Computed values

## KAsO2 [Ibam]
DD-r²SCANH with spin-orbit coupling results
calculated electronic band gap: 6.3 eV

## infinite-layer SrFeO2
r²SCAN+U results
mass per unit volume: 5.25 g/cm3
energy relative to competing phases: 26 meV/atom

## HoScS3 [R32]
r²SCAN+rVV10 results
mass per unit volume: 4.45 g/cm3
energy relative to competing phases: 46 meV/atom

## orthorhombic NaCaYSe3 [Imm2]
r²SCAN+rVV10 results
ΔEf: -2.1 eV per atom

## 10^18 cm⁻³ Ca-doped Cu2O from growth at 840 °C and anion share 1
VASP (PBEsol) results
log10 of the free hole concentration p in cm⁻³: 20.58

## A-type lanthanum sesquioxide
MACE-MPA-0 (machine-learned potential) results
ΔEf: -3.6 eV per atom
experiment: formation enthalpy -1793.7 kJ/mol (A-type hexagonal)

## monoclinic BaTh(PO4)2 [C2/c]
r²SCAN+rVV10 results
bulk modulus B0: 80 GPa

## monoclinic W2VCrN4 [P2/m], superlattice with 1/1 periodicity
PBE results
average volume per atom: 9 Å3/atom

## rock-salt rubidium chloride (001), slab thickness = 16.7 Å
r²SCAN results
E_vac − E_CBM: 0.8 eV
experiment: RbCl (Fm-3m): surface electron affinity 0.5 eV (film, photoelectric yield with synchrotron radiation)

## alpha′-Ag3In, under biaxial strain of -0.5% in the (001) plane
PBEsol+D3(BJ) results
remark: doubtful: the k-mesh, or the interpolation on it, may be too coarse
total energy per atom referenced to zero strain: -0.034 meV/atom
⟨σ∥⟩ (tension positive): 0.012 GPa

## rhombohedral Gd2UO4Se [R-3m]
r²SCAN results
average volume per atom: 16 Å3/atom

## monoclinic MgCd3S3Se [Pm], in the MgZn3S3Se lattice
PBE results
electron band mass: 0.18 m_e

## cubic aluminum monophosphide, -1% uniaxial deformation along [001]
PBEsol results
lowest optical phonon frequency at Γ (imaginary shown as negative): 434.2 cm^-1
lattice thermal conductivity (κxx + κyy + κzz)/3 at 300 K: 85.15 W/(m·K)
κph(300 K) perpendicular to the c axis: 86.48 W/(m·K)
κL along the c axis at 300 K: 82.48 W/(m·K)
directionally averaged lattice thermal conductivity at 300 K without isotope scattering: 85.15 W/(m·K)
experiment: unstrained AlP (F-43m): thermal conductivity 0.9 W/(cm K) (300 K); unstrained AlP (sphalerite, F-43m): thermal conductivity 92 W/(m K) (300 K); unstrained AlP (zincblende, F-43m): thermal conductivity 0.9 W/(cm K)

## monoclinic InGa2Se3 [Cm], nanosheet, 2 layers thick
PET-OMat-S+D3(BJ) (machine-learned potential) results
energy of cleavage: 0.3 J/m²

## triclinic MnWO3F3 [P1]
r²SCAN+U results
bulk modulus B0: 35 GPa

## cubic K2LiGaF6 [Fm-3m]
r²SCAN results
ΔEf: -3.1 eV per atom

## antifluorite disodium selenide, at 1 gigapascals
PBEsol results
Voigt–Reuss–Hill shear modulus: 15.74 GPa
VRH-averaged elastic modulus E: 40.16 GPa
C11: 50.74 GPa
C12: 19.42 GPa
C44: 15.79 GPa

## orthorhombic CaLu2O4 [Cmcm]
PBEsol results
mass per unit volume: 8.20 g/cm3
experiment: CaLu2O4 (CaFe2O4 type, Pnma): density 8.09 g/cm³ (single crystal, X-ray diffraction)

## tetragonal CsPd2Bi2 [I4/mmm]
a learned potential, on a structure that the potential relaxed and DFT didn't results
MLIP-relaxed volume (no DFT relaxation): 29.19 Å3/atom
MLIP formation energy (MLIP-relaxed structure, no DFT relaxation): -0.300 eV per atom
ΔE_MLIP vs. competing phases (MLIP-relaxed, not DFT-relaxed): 84 meV/atom

## TlHg2GaSe4 [I222]
r²SCAN results
average volume per atom: 29 Å3/atom

## orthorhombic KTaN2 [Pna21]
PBE results
calculated electronic band gap: 2.4 eV
experiment: KTaN2 (Pbca): band gap 2.5 eV (powder, diffuse reflectance)

## ZrTaB2 [P4/mmm]
MACE-MPA-0 (machine-learned potential) results
ΔEf: -0.5 eV per atom

## cubic RbVF6 [Fm-3m]
PBE results
ΔEf: -2.9 eV per atom

## orthorhombic CrOBr (chromium oxide bromide) [Pmmn]
r²SCAN+U+rVV10 results
electron band mass: 1.59 m_e